Computed values

At the DFT-r2SCAN level, the Co3Ga4Mn (100) surface [P4/mmm] (terminated by 4 Ga over MnCo3) shows an E_vac − EF of 4.0 eV.
At the DFT-r2SCAN level, Ag2Ba3O9Pu [P-3m1] shows a density of states at the Fermi level with spin-orbit coupling of 0.15 per eV per atom.
At the DFT-r2SCAN level, a neutral N vacancy (site 1 of 3) in In2Al2N3P [Pm] (32-atom cell) shows a DOS within ~0.4 eV of EF of 0.116 states/eV per atom.
At the DFT-r2SCAN level, CaCoGa4 [Pmma] shows a n(Co 3d) per atom summed over filled states of 8.0, a Co 3d-band center vs. EF (occupied states) of -1.60 eV, a n(Ga 4s) per atom summed over filled states of 1.1, a Ga 4s-band center vs. EF (occupied states) of -6.24 eV, a n(Ga 4p) per atom summed over filled states of 2.3 and a Ga 4p-band center vs. EF (occupied states) of -3.38 eV.
According to r2SCAN+rVV10 with HSE06 band edges, a vertical MgBr2/MoTe2 heterostructure of monolayers has a CBO (MgBr2 − MoTe2) of 1.51 eV.
According to r2SCAN+U+rVV10, I6Rb2TiTl [P-1] has a hole mass along an axis tilted 18° from [101] of 1.7 m_e, a hole mass along an axis tilted 18° from [1−1−1] of 6.2 m_e and a hole mass along an axis tilted 25° from [11−1] of 11 m_e.
At the DFT-r2SCAN level, In4Rh4Y3 [Immm] shows a 4d-projected local density of states at the Fermi level per eV per yttrium atom of 0.56, a 4d-projected local density of states at the Fermi level per eV per rhodium atom of 0.41, a 5s-projected local density of states at the Fermi level per eV per indium atom of 0.053 and a 5p-projected local density of states at the Fermi level per eV per indium atom of 0.35.
According to DFT-r2SCAN, Ba2NbWN5 [Cmc21] (at 600 K) has an a-axis lattice thermal conductivity of a single 100 nm grain of 3.1 W/m-K, a lattice contribution to the thermal conductivity along b within one grain of size 100 nm of 0.86 W/m-K and a lattice contribution to the thermal conductivity along c within one grain of size 100 nm of 0.97 W/m-K.
According to MS2, NaO6ScSe2 [Pnma] has a formation energy from the elements of -1.8 eV atom⁻¹.
According to a Pourbaix diagram (r2SCAN, with tabulated energies of ions and oxides), magnesium thioaluminate [Imma] (pH: 7) has a ΔG_pbx (pH 7, 1.23 V) of 5.57 eV atom⁻¹ and an atomic fraction lost to dissolution or gas evolution at pH 7 and 1.23 V (excluding O and H) of 71 %.
According to r2SCAN+U, CaO12P3SnTi [R3c] has an electron DOS effective mass of 0.54 m_e, an effective conduction band density of states (300 K) of 9.9e+18 cm^-3, an E(next same-spin CB) − E(lowest CB) of 0.23 eV, an energy separation to the opposite-spin conduction band minimum of 0.01 eV, a hole effective mass mp* of 26 m_e and a valence band DOS mass of 9.1 m_e.
According to DFT-r2SCAN, B2NaPt6Sr [P6/mmm] has an average QTAIM atomic volume of Na of 7.8 Å3, an average QTAIM atomic volume of Sr of 15.6 Å3, an average QTAIM atomic volume of Pt of 19.7 Å3 and an average QTAIM atomic volume of B of 6.0 Å3.
According to DFT-r2SCAN, SrCrN2 [P21/c] has an average QTAIM atomic volume of Sr of 17.8 Å3, an average QTAIM atomic volume of Cr of 8.8 Å3 and an average QTAIM atomic volume of N of 16.4 Å3.
According to DFT-r2SCAN, TiTa6V12WS38 [P3] (remark: the magnetic order is undecided) has a largest atom-resolved magnetic moment of 1.53 μ_B, a net magnetization of 0.19 T and an absolute spin polarisation at the Fermi level of 92 %.
According to DFT-r2SCAN, BaGa9Ru2 [P6/mmm] has a mean imaginary dielectric constant ε₂ due to interband transitions at wavelengths of 800 to 2500 nm of 19.
According to DFT-r2SCAN, B6CdO18Sr6Zr [R-3] (temperature: 300 K) has a 100 × F_cubic/F_harmonic at classical thermal displacements of 14, a percent 4-phonon contribution to τ⁻¹ of heat-carrying phonons of 11 and a percentage of lattice thermal conductivity from wave-like tunnelling of 32.
At the DFT-r2SCAN level, AlMgZn4 [F-43m] shows a Zn–Zn nearest-neighbor distance of 2.55 Å, a shortest Mg–Zn bond length of 2.99 Å and a shortest Zn–Al bond length of 2.99 Å.
According to DFT-PBEsol, Au2MgSc [P63/mmc] has a C33 of 208.1 GPa, a C44 of 23.87 GPa, a Poisson's ratio (Hill) of 0.343, a longitudinal wave velocity of the polycrystalline aggregate of 3.915 km s⁻¹, a transverse acoustic velocity vT in polycrystalline form of 1.913 km s⁻¹ and an elastic Debye temperature θD of 240.2 K.
According to DFT-PBEsol, F12HfSr2Zr [C222] has a formation energy from the elements of -3.9 eV atom⁻¹.
At the DFT-r2SCAN level, EuNaO7P2 [P21/c] shows an energy above hull (E_hull) of 0.0 meV per atom, a cohesive energy of the solid of 5.44 eV atom⁻¹ and a density ρ of 4.18 g cm⁻³.
At the DFT-PBEsol level, Co3Ga2Mn [Cmmm] shows a net magnetic moment μ of 0.7 Bohr magnetons per atom.
According to derived from AMSET without the carriers' screening of phonons (r2SCAN's bands fitted to HSE06's, with spin-orbit coupling), and from the phonons' Boltzmann equation (r2SCAN), In2AlP3 [I-4m2] has a peak n-type ZT at 900 K with the lattice thermal conductivity scaled from 300 K of 0.247.
According to r2SCAN+rVV10, the (110) surface of MgTe [F-43m] has an E_surf of 0.5 J/m².
According to vdW-DF-C09, a 2D sheet of Bi2PoSe2 [R3m] (thickness of 2 layers) has a cleaving energy of 0.6 J/m².
According to DFT-r2SCAN, Cl18LuNb6Tl [R3] has an energy above hull (E_hull) of 0.0 meV per atom, a cohesive energy of the solid of 4.33 eV atom⁻¹, a density ρ of 4.08 g cm⁻³ and an E_form (SOC) of -1.695 eV atom⁻¹.
According to DFT-r2SCAN, lanthanum(III) selenite [Pnma] has a n(O 2p) per atom summed over filled states of 4.8 and an oxygen 2p band centre (filled states only, valence band top at zero) of -2.59 eV.
At the DFT-HSE06 level, a substitutional F impurity at the Se site in Al2Se4Sr [Cccm] (crystallographic site 8l, atomic coordinates 0.24, 0.92, 0) (remark: further charges may be stable) shows an E(1-/1+) - E_VBM of 2.69 eV and an E_CBM - E(1-/1+) of 1.41 eV.
At the DFT-r2SCAN level, Fe12Mn17 [I-43m] shows a magnetic moment at the Fe site of 2.54 μ_B.
According to r2SCAN+U, Sr3Fe2NbO9 [P-3m1] has a (ρλ)_max (worst transport axis) of 131 ×10⁻¹⁶ Ω m² and a spin polarization of the current of 100 %.
According to r2SCAN+rVV10, As4NbRb7 [Pmn21] has a n(Rb 4p) per atom summed over filled states of 6.0, a rubidium 4p band centre (filled states only, valence band top at zero) of -12.17 eV, a n(Nb 4d) per atom summed over filled states of 4.0, a n(As 4s) per atom summed over filled states of 1.7, an arsenic 4s band centre (filled states only, valence band top at zero) of -9.17 eV and a n(As 4p) per atom summed over filled states of 4.4.
According to r2SCAN+U, Ca3MnO8Sr4 [R-3m] has an energy above hull (E_hull) of 62 meV per atom and a density ρ of 4.51 g cm⁻³.
At the r2SCAN+rVV10 level, C16H22N8NiO10 [P-1] shows a VBM offset between the two spin channels of 0.06 eV and a width of the fully spin-polarized energy window above the CBM of 0.00 eV.